Simulation summary

Q: What does r²SCAN give for RuMo3V2 (No. 141)?
A: The atomic volume is 14.5 Å^3/atom.

Task: estimate the HSE result for kotulskite (palladium monotelluride).
Answer: atomic volume 21.3 Å^3/atom
Experimentally, PdTe (P63/mmc) has a volume of 21.17 Å³/atom (diffraction).